Calculated properties

| crystal | space group | measured | functional | volume [Å³/atom] |
|---|---|---|---|---|
| As2 Lu1 Mg2 | P$\bar{3}$m1 | - | PBEsol | 21 |
| Pd2 Sr3 | P4/mbm | - | r2SCAN | 30 |
| Ir1 Si2 | Cmce | - | TM | 15 |
| H6 Mn1 Rb3 | Fm$\bar{3}$m | - | r2SCAN | 16 |
| Ba1 Sn2 | P$\bar{3}$m1 | volume = 34.65 Å³/atom (293 K, diffraction) | HSE12s | 36 |
| In1 Nb2 Sc2 Ti1 | P4/mmm | - | PBEsol | 20 |
| Ca1 Cd2 Ga2 N4 | Cm | - | PBEsol+D3 | 14 |
| Ba2ZnF6 | I4/mmm | - | SevenNet-l3i5 (machine-learned potential) | 16 |
| Au7 Zn1 | Fm$\bar{3}$m | - | r2SCAN | 17 |
| C2 Mo1 U1 | Pnma | volume = 12.54 Å³/atom (diffraction) | r2SCAN | 13 |
| Cl1 F6 Rb1 | R$\bar{3}$ | - | r2SCAN | 15 |
| Tl4O4ClFI2 | Fmm2 | - | vdW-DF2 | 25 |
| Ge2 V1 W3 | P4/mmm | - | r2SCAN+SOC | 15 |
| Mn2 N1 P1 Y1 | Cmcm | - | r2SCAN | 14 |
| Ba1 Bi2 Ti2 | I4/mmm | - | PBEsol | 28 |
| Al1 In4 Sr2 Zn3 | P$\bar{4}$m2 | - | r2SCAN | 24 |